orthorhombic MoAlB4 (space group Immm) by r2SCAN (remark: metallic, and in good metals electrons carry most of the heat) => electronic thermal conductivity from the Wiedemann–Franz law at 300 K 28 W/(m K), B/G 1.50, speed of longitudinal sound waves 9.45 km/s, transverse speed of sound 5.61 km/s, mean sound speed 6.22 km/s, Θ_D 905 K, minimum lattice thermal conductivity κ_min 2.8 W/(m K)
orthorhombic Ni3Pt (space group Pmmm) by r2SCAN (remark: metallic, and in good metals electrons carry most of the heat) => electronic thermal conductivity at 300 K from the Wiedemann–Franz law (PBEsol) 200 W/(m K), B/G 2.42, speed of longitudinal sound waves 5.17 km/s, transverse speed of sound 2.67 km/s, mean sound speed 2.99 km/s, Θ_D 390 K, minimum lattice thermal conductivity κ_min 1.1 W/(m K)
Y3Mg3RhCuZn (space group P-6) by r2SCAN (remark: metallic, and in good metals electrons carry most of the heat) => electronic thermal conductivity from the Wiedemann–Franz law at 300 K 16 W/(m K), B/G 2.58, speed of longitudinal sound waves 4.47 km/s, transverse speed of sound 2.26 km/s, mean sound speed 2.53 km/s, Θ_D 271 K, minimum lattice thermal conductivity κ_min 0.64 W/(m K)
TiCu2P (space group I41/amd) by r2SCAN (remark: metallic, and in good metals electrons carry most of the heat) => electronic thermal conductivity from the Wiedemann–Franz law at 300 K 19 W/(m K), B/G 2.24, speed of longitudinal sound waves 6.30 km/s, transverse speed of sound 3.34 km/s, mean sound speed 3.73 km/s, Θ_D 476 K, minimum lattice thermal conductivity κ_min 1.3 W/(m K)
tetragonal TaVRh6 (space group P4/mmm) by r2SCAN (remark: metallic, and in good metals electrons carry most of the heat) => electronic thermal conductivity from the Wiedemann–Franz law at 300 K 71 W/(m K), B/G 1.71, speed of longitudinal sound waves 6.32 km/s, transverse speed of sound 3.62 km/s, mean sound speed 4.02 km/s, Θ_D 498 K, minimum lattice thermal conductivity κ_min 1.3 W/(m K)
hexagonal Mg3Pd (space group P63cm) by r2SCAN (remark: metallic, and in good metals electrons carry most of the heat) => electronic thermal conductivity from the Wiedemann–Franz law at 300 K 55 W/(m K), B/G 3.07, speed of longitudinal sound waves 4.85 km/s, transverse speed of sound 2.31 km/s, mean sound speed 2.60 km/s, Θ_D 289 K, minimum lattice thermal conductivity κ_min 0.74 W/(m K)
tetragonal HfNiAl5 (space group P4/mmm) by r2SCAN (remark: metallic, and in good metals electrons carry most of the heat) => electronic thermal conductivity from the Wiedemann–Franz law at 300 K 45 W/(m K), B/G 1.66, speed of longitudinal sound waves 6.23 km/s, transverse speed of sound 3.60 km/s, mean sound speed 4.00 km/s, Θ_D 473 K, minimum lattice thermal conductivity κ_min 1.2 W/(m K)
tetragonal Ti4TaC5 (space group I4/m) by r2SCAN (remark: metallic, and in good metals electrons carry most of the heat) => electronic thermal conductivity from the Wiedemann–Franz law at 300 K 53 W/(m K), B/G 1.32, speed of longitudinal sound waves 8.99 km/s, transverse speed of sound 5.52 km/s, mean sound speed 6.09 km/s, Θ_D 832 K, minimum lattice thermal conductivity κ_min 2.3 W/(m K)
orthorhombic Ga3Al5 (space group Cmmm) by r2SCAN (remark: metallic, and in good metals electrons carry most of the heat) => electronic thermal conductivity from the Wiedemann–Franz law at 300 K 140 W/(m K), B/G 4.88, speed of longitudinal sound waves 4.78 km/s, transverse speed of sound 1.92 km/s, mean sound speed 2.17 km/s, Θ_D 255 K, minimum lattice thermal conductivity κ_min 0.74 W/(m K)
ZrNbMoIr (space group F-43m) by r2SCAN (remark: metallic, and in good metals electrons carry most of the heat) => electronic thermal conductivity from the Wiedemann–Franz law at 300 K 51 W/(m K), B/G 2.21, speed of longitudinal sound waves 5.54 km/s, transverse speed of sound 2.94 km/s, mean sound speed 3.29 km/s, Θ_D 380 K, minimum lattice thermal conductivity κ_min 0.96 W/(m K)
tetragonal V2Ga (space group I4/mmm) by r2SCAN (remark: metallic, and in good metals electrons carry most of the heat) => electronic thermal conductivity from the Wiedemann–Franz law at 300 K 25 W/(m K), Θ_D 459 K, minimum lattice thermal conductivity κ_min 1.2 W/(m K)
tetragonal Ba2Sb (space group I4/mmm) by r²SCAN+rVV10 (remark: metallic, and in good metals electrons carry most of the heat) => Wiedemann–Franz estimate of the electron thermal conductivity in r2SCAN at 300 K 6.6 W/(m K), B/G 1.59, speed of longitudinal sound waves 3.08 km/s, transverse speed of sound 1.80 km/s, mean sound speed 2.00 km/s, Θ_D 170 K, minimum lattice thermal conductivity κ_min 0.30 W/(m K)
YCu2Al3 (space group P6/mmm) by r2SCAN (remark: metallic, and in good metals electrons carry most of the heat) => electronic thermal conductivity from the Wiedemann–Franz law at 300 K 51 W/(m K), B/G 1.38, speed of longitudinal sound waves 6.53 km/s, transverse speed of sound 3.96 km/s, mean sound speed 4.38 km/s, Θ_D 513 K, minimum lattice thermal conductivity κ_min 1.2 W/(m K)
orthorhombic Ca2AlSi3 (space group Imm2) by r2SCAN (remark: metallic, and in good metals electrons carry most of the heat) => electronic thermal conductivity from the Wiedemann–Franz law at 300 K 21 W/(m K), B/G 1.60, speed of longitudinal sound waves 6.60 km/s, transverse speed of sound 3.85 km/s, mean sound speed 4.27 km/s, Θ_D 461 K, minimum lattice thermal conductivity κ_min 1.0 W/(m K)
TiNb3V8 (space group P3m1) by r2SCAN (remark: metallic, and in good metals electrons carry most of the heat) => electronic thermal conductivity from the Wiedemann–Franz law at 300 K 6.1 W/(m K), B/G 6.44, speed of longitudinal sound waves 5.74 km/s, transverse speed of sound 2.06 km/s, mean sound speed 2.34 km/s, Θ_D 283 K, minimum lattice thermal conductivity κ_min 0.90 W/(m K)
orthorhombic MgNiRuGa (space group Pmmm) by r2SCAN (remark: metallic, and in good metals electrons carry most of the heat) => electronic thermal conductivity from the Wiedemann–Franz law at 300 K 78 W/(m K), B/G 1.81, speed of longitudinal sound waves 5.90 km/s, transverse speed of sound 3.33 km/s, mean sound speed 3.70 km/s, Θ_D 465 K, minimum lattice thermal conductivity κ_min 1.2 W/(m K)
HfNb15 (space group Pm-3m) by r2SCAN (remark: metallic, and in good metals electrons carry most of the heat) => electronic thermal conductivity from the Wiedemann–Franz law at 300 K 21 W/(m K), B/G 7.26, speed of longitudinal sound waves 4.72 km/s, transverse speed of sound 1.61 km/s, mean sound speed 1.83 km/s, Θ_D 207 K, minimum lattice thermal conductivity κ_min 0.64 W/(m K)
Hf5Te4 (space group I4/m) by r2SCAN (remark: metallic, and in good metals electrons carry most of the heat) => electronic thermal conductivity at 300 K from the Wiedemann–Franz law (PBEsol) 12 W/(m K), B/G 2.22, speed of longitudinal sound waves 3.53 km/s, transverse speed of sound 1.87 km/s, mean sound speed 2.09 km/s, Θ_D 215 K, minimum lattice thermal conductivity κ_min 0.48 W/(m K)
rhombohedral Pd3S2 (space group R32) by r2SCAN (remark: metallic, and in good metals electrons carry most of the heat) => electronic thermal conductivity from the Wiedemann–Franz law at 300 K 22 W/(m K), B/G 3.33, speed of longitudinal sound waves 4.62 km/s, transverse speed of sound 2.14 km/s, mean sound speed 2.41 km/s, Θ_D 278 K, minimum lattice thermal conductivity κ_min 0.74 W/(m K)
cubic Ni6Zn2C (space group Fm-3m) by r2SCAN (remark: metallic, and in good metals electrons carry most of the heat) => electronic thermal conductivity from the Wiedemann–Franz law at 300 K 52 W/(m K), B/G 2.48, speed of longitudinal sound waves 6.04 km/s, transverse speed of sound 3.09 km/s, mean sound speed 3.46 km/s, Θ_D 471 K, minimum lattice thermal conductivity κ_min 1.4 W/(m K)
rhombohedral Hf2AlN (space group R-3m) by r2SCAN (remark: metallic, and in good metals electrons carry most of the heat) => electronic thermal conductivity at 300 K from the Wiedemann–Franz law (PBEsol) 33 W/(m K), B/G 1.66, speed of longitudinal sound waves 5.23 km/s, transverse speed of sound 3.02 km/s, mean sound speed 3.35 km/s, Θ_D 399 K, minimum lattice thermal conductivity κ_min 1.0 W/(m K)
tetragonal Zr2Cd (space group I4/mmm) by r2SCAN (remark: metallic, and in good metals electrons carry most of the heat) => electronic thermal conductivity from the Wiedemann–Franz law at 300 K 19 W/(m K), B/G 2.56, speed of longitudinal sound waves 4.21 km/s, transverse speed of sound 2.13 km/s, mean sound speed 2.39 km/s, Θ_D 253 K, minimum lattice thermal conductivity κ_min 0.60 W/(m K)
tetragonal Pt2CuIn (space group P4/mmm) by r2SCAN (remark: metallic, and in good metals electrons carry most of the heat) => electronic thermal conductivity from the Wiedemann–Franz law at 300 K 100 W/(m K), B/G 2.78, speed of longitudinal sound waves 4.29 km/s, transverse speed of sound 2.11 km/s, mean sound speed 2.37 km/s, Θ_D 284 K, minimum lattice thermal conductivity κ_min 0.76 W/(m K)
cubic Mg2NiCu (space group Fm-3m) by r2SCAN (remark: metallic, and in good metals electrons carry most of the heat) => electronic thermal conductivity from the Wiedemann–Franz law at 300 K 140 W/(m K), B/G 2.15, speed of longitudinal sound waves 5.36 km/s, transverse speed of sound 2.87 km/s, mean sound speed 3.21 km/s, Θ_D 392 K, minimum lattice thermal conductivity κ_min 1.0 W/(m K)
orthorhombic V4BC2 (space group Cmcm) by r2SCAN (remark: metallic, and in good metals electrons carry most of the heat) => electronic thermal conductivity from the Wiedemann–Franz law at 300 K 11 W/(m K), B/G 1.68, speed of longitudinal sound waves 9.25 km/s, transverse speed of sound 5.33 km/s, mean sound speed 5.92 km/s, Θ_D 823 K, minimum lattice thermal conductivity κ_min 2.4 W/(m K)
DyCuCd (space group P-62m) by r2SCAN (remark: metallic, and in good metals electrons carry most of the heat) => electronic thermal conductivity from the Wiedemann–Franz law at 300 K 30 W/(m K), B/G 2.45, speed of longitudinal sound waves 3.68 km/s, transverse speed of sound 1.89 km/s, mean sound speed 2.12 km/s, Θ_D 231 K, minimum lattice thermal conductivity κ_min 0.56 W/(m K)
hexagonal Hf2AsP (space group P63/mmc) by r2SCAN (remark: metallic, and in good metals electrons carry most of the heat) => electronic thermal conductivity from the Wiedemann–Franz law at 300 K 29 W/(m K), B/G 1.68, speed of longitudinal sound waves 5.03 km/s, transverse speed of sound 2.90 km/s, mean sound speed 3.22 km/s, Θ_D 361 K, minimum lattice thermal conductivity κ_min 0.85 W/(m K)
rhombohedral Ca2Rh3Sb (space group R-3m) by r2SCAN (remark: metallic, and in good metals electrons carry most of the heat) => electronic thermal conductivity from the Wiedemann–Franz law at 300 K 21 W/(m K), B/G 2.37, speed of longitudinal sound waves 4.99 km/s, transverse speed of sound 2.59 km/s, mean sound speed 2.90 km/s, Θ_D 324 K, minimum lattice thermal conductivity κ_min 0.79 W/(m K)
γ-Nb4N3, at 300 K by r2SCAN (remark: metallic, and in good metals electrons carry most of the heat; the lattice part leaves out scattering by electrons, so may be too high) => electronic thermal conductivity from the Wiedemann–Franz law at 300 K 20 W/(m K), κ_lat 32 W/(m K), k_L (no isotope scattering) 33 W/(m K), phonon thermal conductivity κ_ph in grains of size 100 nm 22 W/(m K), thermal diffusivity α (lattice only) 12 mm²/s, C_V 2.76 MJ/(m³ K), heat-capacity-weighted phonon–phonon linewidth in per cent of frequency 0.26
hexagonal YbMgGa4 (space group P-6m2) by r2SCAN (remark: metallic, and in good metals electrons carry most of the heat) => electronic thermal conductivity from the Wiedemann–Franz law at 300 K 32 W/(m K), B/G 1.65, speed of longitudinal sound waves 4.13 km/s, transverse speed of sound 2.39 km/s, mean sound speed 2.66 km/s, Θ_D 297 K, minimum lattice thermal conductivity κ_min 0.70 W/(m K)
C16 Zr2Ni by r2SCAN (remark: metallic, and in good metals electrons carry most of the heat) => electronic thermal conductivity from the Wiedemann–Franz law at 300 K 8.3 W/(m K), B/G 6.92, speed of longitudinal sound waves 4.49 km/s, transverse speed of sound 1.56 km/s, mean sound speed 1.78 km/s, Θ_D 201 K, minimum lattice thermal conductivity κ_min 0.61 W/(m K); vs measured: longitudinal speed of sound = 4.3 km/s (tetragonal CuAl2-type, 300 K, ultrasonic sound velocity), transverse speed of sound = 1.801 km/s (tetragonal CuAl2-type, 300 K, ultrasonic sound velocity), mean speed of sound = 2.037 km/s (polycrystal, 295 K, Debye average of measured longitudinal and transverse speeds), Debye temperature = 216 K (CuAl2 type)
cubic V6NiIr (space group Pm-3) by r2SCAN (remark: metallic, and in good metals electrons carry most of the heat) => electronic thermal conductivity from the Wiedemann–Franz law at 300 K 11 W/(m K), B/G 2.08, speed of longitudinal sound waves 6.58 km/s, transverse speed of sound 3.56 km/s, mean sound speed 3.97 km/s, Θ_D 503 K, minimum lattice thermal conductivity κ_min 1.4 W/(m K)